Computed values

HSE06 + spin-orbit coupling predicts that holes in SrCaS2 (R-3m) has a Seebeck coefficient at 900 K (doping 1e+18 per cm³) of 711 μV/K, a Seebeck coefficient at 900 K (doping 1e+19 per cm³) of 513 μV/K, a Seebeck coefficient at 900 K (doping 1e+20 per cm³) of 320 μV/K and a Seebeck coefficient at 900 K (doping 1e+21 per cm³) of 151 μV/K. r2SCAN+rVV10 gives monoclinic CeTe2Br2 (C2/m, No. 12) an energy above hull of 116 meV/atom, a cohesive energy of 3.83 eV/atom, a density of 5.26 g/cm³ and a formation energy with spin-orbit coupling of -1.365 eV/atom. r2SCAN gives A15 V3Si (Pm-3n) (remark: the magnetic order is undecided) a largest atomic moment of 0.18 μB, a magnetisation of 0.17 T, a size of the spin polarisation at Fermi level of 32 % and a lead of parallel spins over the best other order of 4 meV per magnetic atom. r2SCAN gives the (001) surface of TaCoB2 (Pnma) (ending in B over Ta) a surface energy of 3.04 J/m2. LDA predicts that tetragonal AlGa3Ba (I4mm, No. 107) has a lowest optical phonon at the zone centre (negative if imaginary) of 65.23 cm⁻¹. r2SCAN predicts that monoclinic IrYCa2O6 (P21/c, No. 14) has a sizes of spin moments (with spin-orbit coupling, Ir) of 0.74 μB and a net spin moment (with spin-orbit coupling) of 1.73 μB per formula unit. mTASK gives InGaBAlP4 (Pm) a computed smallest direct gap of 1.356 eV. WC gives antiperovskite Sr3NSb (Pm-3m) (-3% biaxial strain in the (001) plane, other dimensions held) (remark: doubtful: the gap is so narrow that the bands may be crossed or inverted) a computed band gap of 0.02 eV. As measured, Sr3NSb (Pm-3m) has an optical gap of 1.15 eV (at an unstated temperature, by diffuse reflectance, on a powder). HSE06 gives the point defect Te_Sb in trigonal SmLi3Sb2 (P-3m1, No. 164) (remark: 4f levels left out) a transition level above valence band (+1/0) of 0.07 eV and a transition level below conduction band (+1/0) of 0.00 eV. r2SCAN+rVV10 gives monoclinic SbPF6 (Pm, No. 6) a computed least direct gap of 5.30 eV and a computed band gap with spin-orbit coupling of 5.06 eV. HSE06 + spin-orbit coupling gives electrons in tetragonal tantalum monophosphide (I41md, No. 109) a highest power factor over relaxation time (with a coefficient of at least 100 microvolt per K, 600 K) of 80 ×10¹⁰ W/(m K² s). r2SCAN predicts that a (101) slab of tetragonal GaFe8 (I4/mmm, No. 139) has a work function of 4.04 eV.